Formula, Space group, System, Method, Remark, Result, observed
rhombohedral beta-CuCNS, -, -, optPBE-vdW, -, cell volume per atom 18 Å³/atom, CuCNS (Pbca): volume 16.53 Å³/atom (diffraction)
Ba2InUS6, P21/c, -, r²SCAN+rVV10, -, "maximum sphere-projected spin moment 1.17 Bohr magnetons; average spin splitting in the highest 1 eV of occupied states 0.013 eV; splitting between spin-up and spin-down bands averaged over the bottom 1 eV of empty states 0.009 eV; altermagnetic stabilisation energy, min E_other − min EAM 0.1 meV per magnetic atom", -
"Gd5Si3 on a Si (111) substrate, with interfacial Sc", -, -, r2SCAN, -, interfacial energy -0.22 J m-2, -
OsI2F2, Cmmm, -, r²SCAN+rVV10, -, hole mass along the a-axis 0.48 m_e; hole effective mass along b 0.75 m_e; mh* (∥ c) 0.84 m_e, -
BiMnO(AsO4), P-1, "(010)-oriented surface, a half layer of O termination above a half layer of Bi, a half layer of Bi, a half layer of O and O, from the bulk band edges", HSE06, -, valence band maximum below the vacuum level 5.2 eV, -
Cs2YScTe4, P2/m, -, r²SCAN+rVV10, -, me* (DOS) 1.2 m_e; effective DOS Nc (T = 300 K) 3.3e+19 cm⁻³; energy separation between the two lowest conduction bands 0.01 eV; effective hole mass 0.50 m_e; DOS effective mass m*_DOS (holes) 1.0 m_e; effective DOS Nv (T = 300 K) 2.7e+19 cm⁻³, -
RaIn2Br6, R3, -, rVV10, -, electron effective mass m* 0.93 m_e, -
ScAlN2, C2/m, -, PBEsol, without LO-TO splitting, highest phonon wavenumber at q = 0 (without LO–TO splitting) 711 cm⁻¹, -
amorphous Sn0.44Si0.29Zn0.15In0.12Ox, -, -, r²SCAN+rVV10, a learned potential made the glass, density ρ 5.28 g/cm^3, -
Zr2RhNiCu2Al2, P-4m2, -, PET-OMat-S (machine-learned potential), -, lowest zone-center optical phonon frequency (negative if imaginary) 45.87 cm⁻¹, -
FrLa2F7, Cmmm, -, r2SCAN, -, ΔE_hull 51 meV per atom; density ρ 4.91 g/cm^3; SOC-corrected formation energy -4.118 eV per atom, -
SrCuScSe3, Cmcm, -, r2SCAN, -, ΔE_hull 0.0 meV per atom; cohesion energy 4.58 eV per atom; density ρ 5.27 g/cm^3, -